Compound  Symmetry  System  Functional  Remark  Result  experiment
Ta-Rh-Zn compound TaRhZn  #194  -  r2SCAN  -  N(EF) 0.63 per eV per atom  -
defect chalcopyrite ZnAl2Se4  -  N replacing Se  r2SCAN with HSE06 band edges  -  (+/0) donor level above the valence band 0.07 eV; (+/0) donor level below the conduction band 3.23 eV; (0/−) acceptor level above the valence band 0.85 eV; (0/−) acceptor level below the conduction band 2.45 eV  -
rhodium selenide (RhSe2)  #58  -  r2SCAN  -  EFG Vzz (Rh) 4.58 ×10²¹ V/m²; Rh quadrupolar asymmetry parameter ηQ 0.62; EFG Vzz (Se) 19.6 ×10²¹ V/m²; Se quadrupolar asymmetry parameter ηQ 0.41  -
Sc2MgIr3  Cmmm  -  r2SCAN  -  σ_abs/V for a small spherical nanoparticle in water at λ = 400–700 nm 22 μm²/μm³; σ_abs/V for a small spherical nanoparticle in water at λ = 700–1350 nm 5.5 μm²/μm³  -
nickel oxide (Ni5O8)  #12  (100) surface, film 9.0 angstroms in thickness  HSE06  not the ground state  surface energy γ 0.62 J/m^2  -
AuCu3-type PuPd3  #221  -  r2SCAN  -  position of the lowest plasmon resonance 9.39 eV; solar-weighted absorptance of an optically thick sample 54 %; fraction of daylight transmitted by a 10-nm-thick film 23 %; average interband contribution to Im(ε) in the 800–2500 nm range 7.5  -
In2Al5As4Bi3  #160  [1-100] axis strained uniaxially by +0.8%  HISS  -  volume 27.8 A^3/atom  -
Sr3CaO4  Cmmm  -  r2SCAN  -  electron effective mass along [010] 0.50 m0; me*[001] 0.60 m0; electron m* (∥ a) 0.61 m0  -
Hf-Fe-Pt compound Hf2Fe3Pt  #194  -  r2SCAN  -  spectral width of the hyperbolic regime 0.00 eV; average interband contribution to Im(ε) in the 800–2500 nm range 53  -
Cu4Ni2Sn3Sb3  R32  -  PBEsol+DMFT  -  maximum long-time d-shell magnetic moment in the paramagnetic phase 0.048 μ_B; instantaneous d-shell moment (maximum over sites) 0.944 μ_B; mass enhancement m*/m 1.074  -
N  #194  pressurized to 1 GPa  rev-vdW-DF2  -  lowest zone-center optical phonon frequency (negative if imaginary) 60.87 cm-1  -
La6GeS4  #63  -  r2SCAN+rVV10  -  N(EF) 0.66 per eV per atom  -
titanium tin oxide (TiSn7O16)  #71  H interstitial, defect formation energy minimized over growth conditions  r2SCAN with HSE06 band edges  further charges may be stable  formation energy (EF = Eg/2) -0.33 eV  -
Sc-Cd-Zn compound ScCd2Zn  #225  -  PET-MAD-S 1.6 (machine-learned potential)  -  longitudinal sound velocity vl (polycrystalline) 3.757 km s⁻¹; polycrystalline shear wave velocity 1.692 km s⁻¹; ΘD (elastic) 213.0 K  -
La6Ru2Sn  C2/m  -  r2SCAN  -  perceptual lightness L* 79; a* value 1; b* value 1; chroma in the CIE L*a*b* colour space 2  -
plutonium oxide (PuO3)  #221  -  r2SCAN+U  -  formation energy from the elements -2.37 eV/atom  -
barium palladium silicide (BaPd4Si4)  #87  -  r2SCAN  -  Fermi-level DOS projected onto Ba 5d orbitals (per eV per Ba atom) 0.56; Fermi-level DOS projected onto Pd 4d orbitals (per eV per Pd atom) 0.052; Fermi-level DOS projected onto Si 3p orbitals (per eV per Si atom) 0.12  -
Co3Ru2  P4/mmm  -  MACE-MPA-0 (machine-learned potential)  -  formation energy from the elements 0.17 eV/atom  -
Rh  -  vacancy-assisted diffusion of substitutional Zr on Rh sites  r2SCAN  -  3D migration barrier 1.92 eV; highest TS energy among impurity hops 0.94 eV; Arrhenius activation energy for diffusion 3.57 eV; energy of vacancy formation 1.81 eV; solute-vacancy binding energy (positive = attractive) 0.16 eV  -
PbCl2-type SnCl2  -  -  HSEsol  -  volume 26.5 A^3/atom  volume = 26.49 Å³/atom (diffraction)
Mg-Ni-Ag compound Mg4NiAg  #123  -  r2SCAN  -  ρλ figure of merit along the worst transport axis 11.6 ×10⁻¹⁶ Ω m²  -
samarium iron germanide (SmFe2Ge2)  #139  -  r2SCAN  -  ⟨μ_spin(Fe)⟩ including induced moments 2.65 μ_B  -
LaCuO3  Pnma  -  r2SCAN  -  volume 11.5 A^3/atom  LaCuO3 (P4/mmm): volume = 11.59 Å³/atom (diffraction)
α-SnO  #129  pair made of Y replacing Sn and N replacing O  HSE06  N_O–Y_Sn(0) has rearranged away from the named sites  spin magnetic moment in the 0 charge state 0 μ_B  -